Computed values

At the PBEsol level, L12 LaPd3 (space group Pm-3m, cubic) shows an intrinsic resistivity at 300 K of 7.4 μΩ-cm.

According to r2SCAN+rVV10, 3R-Ta2CS2 (space group R-3m, rhombohedral) has a mass per unit volume of 9.12 g/cm³, an E_compound − E_competing phases of -41 meV atom⁻¹, an atomisation energy per atom of 7.15 eV per atom and a DOS at the Fermi level of 0.28 per eV per atom.

According to PBEsol, Pd2 Se3 Te1 (space group P2_1, monoclinic) (biaxially strained by -2.25% in the (010) plane, cell otherwise fixed) has an electronic DOS in a window of about ±0.4 eV centered on the Fermi energy of 0.540 states/eV per atom, an E_strain of 13.05 meV atom⁻¹ and an avg. in-plane stress (+ = tension) of -5.134 GPa.

According to r2SCAN+U, NiCo2TeO6 (space group R3) has a magnetic moment of 0.00 Bohr magnetons per atom.

At the PBE level, LaBO3 (space group Pnma) shows a calculated smallest direct band-gap energy Eg,dir of 4.25 eV.

At the PBEsol+DMFT at 600 K level, B2 Mn1 O4 (space group Pc, monoclinic) (double counting: following, kelvin: 600) shows a magnetic-ion contribution to the states at the poorer edge of the DMFT gap (0 if there is no gap or a wide band sets it) of 61 % and a mean long-time local moment on manganese in dynamical mean-field theory of 4.9 μB.

According to r2SCAN, ScAu2Si2 (space group I4/mmm) has a mass per unit volume of 9.36 g/cm³, an E_compound − E_competing phases of 126 meV atom⁻¹, an atomisation energy per atom of 4.44 eV per atom and a DOS at the Fermi level of 0.25 per eV per atom.

At the r2SCAN level, alpha-AgSbS2 (space group C2/c) shows a formation enthalpy of -0.26 eV per atom. When AgSbS2 (phase not stated) is measured, the formation enthalpy is -103 kJ/mol (298 K, EMF).

At the PET-OMAD-S (machine-learned potential) level, Ge1 Si4 Sn1 (space group I-4m2, tetragonal) (+4.5% equibiaxial strain in (001)) shows an E_strain of 28.53 meV atom⁻¹ and an avg. in-plane stress (+ = tension) of 4.344 GPa.

At the r2SCAN level, Al1 Cs1 Si1 (space group P4/nmm, tetragonal) shows a volume per atom of 29.2 Å³/atom.

At the r2SCAN level, Ba1 O4 Te1 (space group C2/c, monoclinic) shows a mass per unit volume of 5.36 g/cm³, an E_compound − E_competing phases of 9 meV atom⁻¹ and an atomisation energy per atom of 4.55 eV per atom.

At the HSE06 level, Co1 K2 O3 (space group Cmce, orthorhombic) shows a volume per atom of 17.3 Å³/atom.

According to r2SCAN, CaTiF6 (space group R-3) has a frequency of the highest optical mode at q = 0 neglecting LO–TO splitting of 647 1/cm, a wavenumber of the most intense Raman band in the 120–400 cm⁻¹ region of 275 1/cm, a Raman scattering efficiency of the strongest peak in the 120–400 cm⁻¹ range of 21.1 10⁻⁹ per cm and steradian, a total Raman dS/dΩ (non-LO modes, 120–400 cm⁻¹) of 30.9 10⁻⁹ per cm and steradian and a Raman area ratio A_peak/A_total (strongest peak within 120–400 cm⁻¹ over full spectrum) of 23 %.

According to PBEsol, As1 B3 P1 Sb1 (space group Imm2, orthorhombic) has a volume per atom of 14.2 Å³/atom.

According to r2SCAN, Ba3MgMn2O6 (space group C2) has a maximum altermagnetic spin splitting of 0.13 eV, an avg. altermagnetic splitting ΔE_avg of 0.030 eV and an energy of the lowest non-altermagnetic order relative to the lowest altermagnetic order of 3.4 meV per magnetic atom.

At the r2SCAN level, Cr2 Na1 O8 Y1 (space group I-4m2, tetragonal) shows a calculated bandgap of 2.44 eV.

At the r2SCAN, averaged at 300 K level, Fe2 Se3 (space group Imm2, orthorhombic) shows an average effective mass of holes of 1.03 m_0.

According to PET-OMat-S (machine-learned potential), layered α-LiAlO2 (-4.5% strain along [0001], no Poisson relaxation) has a lowest zone-centre optic mode frequency (negative when imaginary) of 297.8 1/cm.

At the PBEsol on HSE06 bands + SOC level, ZnTe (space group F-43m) shows an orientation-averaged electron mobility at 300 K of 1422 cm² V⁻¹ s⁻¹ and a p-type carrier mobility at 300 K (orientational average) of 166.7 cm² V⁻¹ s⁻¹. In experiments on it, the electron mobility is 340 cm²/(V s) (298 K) and the hole mobility is 0.01 m²/(V s) (300 K, p-type).

According to r2SCAN+U, Ag1 F3 Mn1 (space group Cmcm, orthorhombic) has a calculated bandgap of 1.55 eV.

At the HSE06 level, Cl3 Mg1 Tl1 (space group Pnma, orthorhombic) shows a calculated bandgap of 3.74 eV.

At the r2SCAN+rVV10 level, Ag1 Ga1 S1 Te1 (space group I2_12_12_1, orthorhombic) shows a magnetic moment of 0.00 Bohr magnetons per atom.

At the r2SCAN level, 2H-SiC (space group P63mc) (started as wurtzite) (remark: doubtful: it includes the strain energy of another functional's geometry) shows a ΔE (vs. P63mc phase) of 4.21 meV atom⁻¹.

According to r2SCAN+U, Ba3 Fe2 O7 (space group P3m1, trigonal) has a mass per unit volume of 5.16 g/cm³ and an E_compound − E_competing phases of 117 meV atom⁻¹.